First-principles data

We ran r2SCAN meta-GGA on 99Ru Mössbauer spectroscopy of ScRu2Si in Fm-3m, no. 225 and found that its Ru isomer shift δ (vs. Ru metal) is -0.46 mm/s and its Ru quadrupole coupling constant is 0.00 mm/s.
When VCoPt14 in P4/mmm, no. 123 is calculated with r2SCAN meta-GGA, the closest V–Pt contact distance is 2.71 Å, the closest Co–Pt contact distance is 2.72 Å and the NN Pt–Pt separation is 2.72 Å.
We ran PBE0 on 2H delafossite AgAlO2 and found that its calculated bandgap energy is 3.62 eV. When AgAlO2 (Pna21) is measured, the band gap is 2.95 eV (powder).
We ran r2SCAN meta-GGA on MgCoRuGe in F-43m, no. 216 and found that its average volume per atom is 13.1 A^3/atom.
We ran r2SCAN meta-GGA on face-centered cubic Ir (evaluated at temperature T = 600 K) (remark: metallic, and in good metals electrons carry most of the heat; by r2SCAN, their part is 160 W/(m K) at 300 K; the lattice part leaves out scattering by electrons, so may be too high) and found that its phonon thermal conductivity is 19 W/(m·K), its κ_lat without phonon-isotope scattering is 20 W/(m·K), its lattice thermal conductivity at a grain size of 100 nm is 15 W/(m·K), its phonon thermal diffusivity is 6.7 mm²/s, its isochoric volumetric heat capacity is 2.89 MJ/(m³ K) and its heat-capacity-weighted mean anharmonic linewidth relative to frequency (%) is 0.69.
When Si on Al's site next to interstitial H in alpha-Al2O3 in R-3c is calculated with r2SCAN meta-GGA, the metastable (2+/1+) defect level above the top of the valence band is 4.70 eV and the metastable (1+/0) defect level above the top of the valence band is 3.61 eV.
When Mg2InGe in P21/m is calculated with r2SCAN meta-GGA, the optical reflectivity R at 450 nm is 69 %, the optical reflectivity R at 550 nm is 67 %, the optical reflectivity R at 633 nm is 62 % and the optical reflectivity R at 650 nm is 61 %.
We ran r2SCAN meta-GGA on SrCaNi2P2 in P-3m1 and found that its EFG V_zz (Sr) is -5.67 ×10²¹ V/m², its Sr-site field-gradient asymmetry parameter is 0.00, its abs(C_Q) for Sr is 41.8 MHz, its highest NQR transition frequency for Sr is 6.97 MHz, its EFG V_zz (Ca) is -1.36 ×10²¹ V/m² and its Ca-site field-gradient asymmetry parameter is 0.00.
When VSbO3 in Pnma, no. 62 is calculated with r²SCAN+U, the largest site-resolved magnetic moment is 1.59 μ_B, the saturation magnetic polarisation J_s is 0.40 T and the lowest energy among non-FM spin configurations, referenced to FM is 1 meV per magnetic atom.
We ran r²SCAN+rVV10 on HfTiS4 in P2/m and found that its rigidity modulus is 28.8 GPa, its modulus of elasticity in tension is 69.7 GPa, its Poisson's ratio is 0.21, its ρ is 4.71 g cm⁻³, its incompressibility K is 31.2 GPa and its universal elastic anisotropy (A_U) is 4.7.
When Rb3Mn2Cl7 in I4/mmm, no. 139 is calculated with r²SCAN+U+rVV10 and HSE06, the ε_s is 7.7.
When ordered CdTe0.5S0.5 in I-42d, no. 122 is calculated with r²SCAN and r²SCAN+rVV10 (remark: signs depend on the cell's orientation), the ionic contribution to the electro-optic coefficient r41 is 0.97 pm/V and the ionic contribution to the electro-optic coefficient r63 is 0.87 pm/V.
We ran r²SCAN+U+rVV10 on CsMnSeBr6 in P1, no. 1 and found that its abs(C_Q) for Mn is 36.3 MHz, its highest NQR transition frequency for Mn is 9.95 MHz, its EFG V_zz (Se) is -49.6 ×10²¹ V/m² and its Se-site field-gradient asymmetry parameter is 0.16.
When Ba2SnSbAs in P21/m, no. 11 is calculated with r²SCAN+rVV10 shifted to the HSE06 gap, the calculated onset–gap separation (E_onset − E_gap) is 1.01 eV, the optical absorption edge at 10 μm⁻¹ (direct transitions only) is 1.79 eV, the direct contribution to the absorption coefficient at 589 nm is 16 per μm and the photovoltaic efficiency limit of a 0.5 μm film from direct optical transitions is 2.8 %.
We ran r²SCANh on 2H-CrS2 and found that its calculated bandgap energy is 1.31 eV.
We ran r²SCAN with HSE06 band edges on Li on Nb's site in Li8Nb2O9 in P-1 (site 2i at 0.14 0.12 0.86) (remark: further charges may be stable) and found that its emission bandwidth at 300 K for electron capture by a center of charge -1 is 0.83 eV.
When ordered Ta0.25Nb0.75CoSi in P-43m, no. 215 is calculated with HSE06 hybrid DFT, the ρ is 7.766 g cm⁻³, the mean NN distance is 2.410 Å, the unit-cell edge length a is 5.569 Å, the average distance from Nb to its 4 nearest neighbors is 2.410 Å and the average distance from Ta to its 4 nearest neighbors is 2.415 Å.
When CsKGeS3 in C2/m, no. 12 is calculated with r²SCAN+rVV10 shifted to the HSE06 gap, the RI at 589 nm (along b) is 1.94, the refractive index at 589 nm in a direction 11° from the a axis is 2.05 and the n (λ = 589 nm, E at 49° to c) is 2.07.
We ran r²SCAN+rVV10 on BeC4O4·4H2O in Cmcm, no. 63 and found that its DOS effective mass m_d* of the conduction band is 3.5 m₀, its effective density of states in the conduction band at 300 K is 1.6e+20 cm⁻³, its energy difference between the first and second conduction bands is 0.00 eV, its effective mass of holes is 8.2 m₀, its hole density-of-states effective mass is 15 m₀ and its effective valence band density of states (300 K) is 1.4e+21 cm⁻³.
When a H_i center in Se6S in C2, no. 5 is calculated with the study of a defect (r²SCAN+rVV10, against HSE06's band edges), the ΔH_f of the defect at E_F = E_VBM + E_g/2 in its most favorable growth limit is 1.26 eV.
When Y2IrCu in P21/m, no. 11 is calculated with r2SCAN meta-GGA, the plasma energy is 3.54 eV, the Fermi velocity v_F (rms) is 3.64 ×10⁵ m/s, the ρλ is 15.6 ×10⁻¹⁶ Ω m², the minimum unscreened plasma frequency is 2.86 eV, the Drude plasma energy (maximum over directions) is 4.04 eV and the ρλ product along the best axis is 12.3 ×10⁻¹⁶ Ω m².
We ran PET-OMAD-S (machine-learned potential) on ordered Mg0.4Cd0.6S0.6Te0.4 in R3m, no. 160 and found that its heat of formation is -0.73 eV atom⁻¹.
We ran r2SCAN meta-GGA on MoIr2Co in Ama2, no. 40 (uniaxially strained by +3% along [100]) and found that its longest center-to-vertex distance in the Mo coordination polyhedron is 2.740 Å and its average strain perpendicular to the loading direction is -0.662 %.
We ran r2SCAN meta-GGA on the (001) facet of ZnWO4 in P21/c, no. 14 (5.1-Å-thick slab) and found that its mean NN distance is 1.822 Å, its slab thickness between the outermost nuclei is 4.309 Å and its shortest interatomic contact is 1.767 Å.